When TiGeO4 (Cmmm) (temperature: 300) is calculated with Boltzmann equation in PBEsol, the average lattice thermal conductivity at 300 K from the Boltzmann transport equation (PBEsol) is 16.47 W/(m·K), the lattice thermal conductivity along the least conductive direction at 300 K (BTE, PBEsol) is 10.65 W/(m·K), the ratio of κ_ph in the most conductive direction to that in the least conductive (300 K, Boltzmann equation, PBEsol) is 2.28, the average fractional linewidth Γ/ω at T = 300 K from the phonon BTE with PBEsol force constants is 2.69 % and the relative contribution of phonon coherences to the lattice thermal conductivity at 300 K (BTE, PBEsol) is 3.10 %.
When tetragonal ZrOS (P4/nmm) (temperature: 300, grain: 20) is calculated with Boltzmann equation in PBEsol, the average lattice thermal conductivity at 300 K from the Boltzmann transport equation (PBEsol) is 18.91 W/(m·K), the lattice thermal conductivity along the least conductive direction at 300 K (BTE, PBEsol) is 13.84 W/(m·K), the ratio of κ_ph in the most conductive direction to that in the least conductive (300 K, Boltzmann equation, PBEsol) is 1.55, the average fractional linewidth Γ/ω at T = 300 K from the phonon BTE with PBEsol force constants is 0.81 %, the relative contribution of phonon coherences to the lattice thermal conductivity at 300 K (BTE, PBEsol) is 1.18 % and the average lattice thermal conductivity for a grain size of 20 nm at 300 K (BTE, PBEsol) is 8.38 W/(m·K).
When YbMg2Bi2 (P-3m1) (temperature: 300) is calculated with Boltzmann equation in PBEsol (remark: without scattering by electrons), the average lattice thermal conductivity at 300 K from the Boltzmann transport equation (PBEsol) is 3.22 W/(m·K), the lattice thermal conductivity along the least conductive direction at 300 K (BTE, PBEsol) is 2.93 W/(m·K) and the ratio of κ_ph in the most conductive direction to that in the least conductive (300 K, Boltzmann equation, PBEsol) is 1.30. Experiment gives YbMg2Bi2 (P-3m1) a thermal conductivity of 2.6 W/(m K) (polycrystal, 299 K, less the electrons' part).